DFT results

GeSi3 (P3m1) was studied in GGA-PBEsol, where its elastic-constant Debye temperature TD equals 517.9 K.

cubic potassium zinc fluoride (under 6 GPa pressure) was studied in GLLB-SC, where its calculated band-gap energy equals 7.19 eV.

KCuZnF6 (F-43m) was studied in r²SCAN, where its theoretical density equals 3.94 g/cm^3 and its cohesive energy equals 3.59 eV/atom.

A (111) surface slab of LuGa3 (about 10 Å thick, with aluminum in place of the outermost gallium) was studied in LDA (VWN) (remark: doubtful), where its DOS within ~0.2 eV of EF equals 0.436 states/eV per atom.

LaPd2Pb (P4/mmm) was studied in LDA (VWN), where its DOS within ~0.4 eV of EF equals 0.540 states/eV per atom.

Within r²SCAN+D4, the Cu2HfBr6(10-11) surface (R-3) is found to have a surface ionisation energy of 6.07 eV.

Within GGA-PBE, Y2WO6 (yttrium oxytungstate) (P-42_1m) is found to have a V/N of 13.5 Å³/atom. Measurements on Y2WO6 (P212121) find a volume of 12.98 Å³/atom (diffraction).

Sc4(SO3)(SO4)5 (P1) was studied in G0W0@r²SCAN, before the exciton, where its calculated G0W0 band gap without excitonic effects equals 7.28 eV.

Within LDA, a freestanding sheet of Bi2SeTe2 (parallel-stacked bilayer, Te on top of Se) is found to have an adhesion energy between the two layers of 0.286 J/m^2.

NaBaAl2Si2 (P-3m1) was studied in r²SCAN, where its theoretical density equals 2.93 g/cm^3, its formation energy ΔEcp relative to the most competing phases equals 62 meV/atom, its cohesive energy equals 3.52 eV/atom and its density of states at the Fermi level equals 0.29 per eV per atom.

Within r²SCAN, Mn3Ir (P6_3/mmc) is found to have a theoretical density of 10.49 g/cm^3, a formation energy ΔEcp relative to the most competing phases of 28 meV/atom, a cohesive energy of 4.54 eV/atom and a density of states at the Fermi level of 0.51 per eV per atom. Experimentally, Mn3Ir (L12 (AuCu3 type), Pm-3m) has a density of 11070 kg/m³.

Within HSE, InGa2AsP2 (Cm) is found to have a calculated direct band gap of 1.76 eV.